Within r2SCAN + SOC, electron transport in orthorhombic lead(II) fluoride is found to have a Seebeck coefficient at 900 K and a carrier concentration of 1e+18 cm⁻³ of -771 μV K⁻¹, a Seebeck coefficient at 900 K and a carrier concentration of 1e+19 cm⁻³ of -573 μV K⁻¹, a Seebeck coefficient at 900 K and a carrier concentration of 1e+20 cm⁻³ of -378 μV K⁻¹ and a Seebeck coefficient at 900 K and a carrier concentration of 1e+21 cm⁻³ of -199 μV K⁻¹.

the La-Rh-In compound La3Rh4In2 in C2/m, monoclinic was studied in r2SCAN meta-GGA (remark: elastically unstable), where its stiffness coefficient c44 equals -1.9 GPa, its stiffness coefficient c55 equals 31.0 GPa, its stiffness coefficient c66 equals 10.2 GPa, its stiffness coefficient c15 equals -1.4 GPa, its stiffness coefficient c25 equals -6.4 GPa and its stiffness coefficient c35 equals 16.7 GPa.

S-site F (FS) in Dy2OS2 in P21/c, monoclinic (crystallographic site 4e, x/a = 0.18, y/b = 0.63, z/c = 0.58) was studied in HSE06 hybrid DFT (remark: 4f levels left out), where its (+1/0) defect level above the top of the valence band equals 3.45 eV and its (+1/0) defect level below the bottom of the conduction band equals 0.09 eV.

Within r2SCAN meta-GGA, the (102) surface of Zn4O3S in I-42m (ending in Zn over Zn2O3S, from the bulk band edges) is found to have a VBM depth below vacuum of 6.23 eV.

Within r2SCAN+rVV10, cesium mercury oxide (Cs2HgO2) in I4/mmm, tetragonal is found to have a B/G ratio of 2.86, a longitudinal acoustic velocity of 2.63 km s⁻¹, a shear sound velocity of 1.28 km s⁻¹, an average sound velocity of 1.44 km s⁻¹, a Debye temperature (ΘD) of 143 K and a minimum lattice contribution to the thermal conductivity of 0.32 W/mK.

SnLi2TeO6 in Pnn2, orthorhombic was studied in r2SCAN meta-GGA, where its refractive index for polarisation parallel to the a-axis equals 1.798, its refractive index for polarisation parallel to the b-axis equals 1.921 and its nc equals 1.906.

Within HISS, the Ti-Mo-Ir compound Ti3MoIr2 in Cmmm, orthorhombic (ε_biax = +0.5% in the (001) plane) is found to have a theoretical band gap of 0.00 eV.

strontium ruthenium oxide (SrRu2O6) in P-31m, trigonal was studied in GAM, where its volume per atom equals 14.2 Å³/atom.

Within HSE06 hybrid DFT, barium lanthanum tin oxide (BaLa2SnO6) in R3, rhombohedral (-3% strain applied along the [0001] axis) is found to have a theoretical band gap of 4.79 eV.

rubidium palladium hydride (Rb2PdH6) in Fm-3m, cubic was studied in HSE06+BSE, where its lowest bright exciton energy equals 3.857 eV and its refractive index at λ = 589 nm from the Bethe–Salpeter equation equals 1.961.

indium telluride (In3Te) in R-3m, rhombohedral was studied in r2SCAN+rVV10, where its lightness in the CIE L*a*b* color space equals 87, its a* equals -1, its CIELAB yellow-blue coordinate b* equals 0.00 and its chroma (C*ab) equals 1.

Within DFT (PBEsol), Cd12Ge17B8O58 in P-4, tetragonal is found to have a lattice constant a of 14.947 Å and a unit-cell parameter c of 4.716 Å. Measurements on Cd12Ge17B8O58 (P-4) find a = 14.928, c = 4.697 Å (293 K, diffraction).

Electrons in RuAl2 in I4/mmm was studied in HSE06 + SOC, where its peak τ-scaled power factor σS²/τ at 300 K equals 35 ×10¹⁰ W/(m K² s), its peak τ-scaled power factor σS²/τ at 600 K equals 90 ×10¹⁰ W/(m K² s) and its peak τ-scaled power factor σS²/τ at 900 K equals 130 ×10¹⁰ W/(m K² s).

potassium cerium cadmium chloride (KCeCdCl6) in P-31c, trigonal was studied in r2SCAN+U, where its volume per atom equals 32.0 Å³/atom.

Within r2SCAN meta-GGA, In8Sn3 in C2/m is found to have a volume per atom of 26.7 Å³/atom.

the Y-Rh-Ga compound YRh4Ga3 in R-3m, rhombohedral was studied in r2SCAN meta-GGA, where its abs. cross section per particle volume (small sphere in water, 400–700 nm) equals 14 μm²/μm³ and its abs. cross section per particle volume (small sphere in water, 700–1350 nm) equals 4.9 μm²/μm³.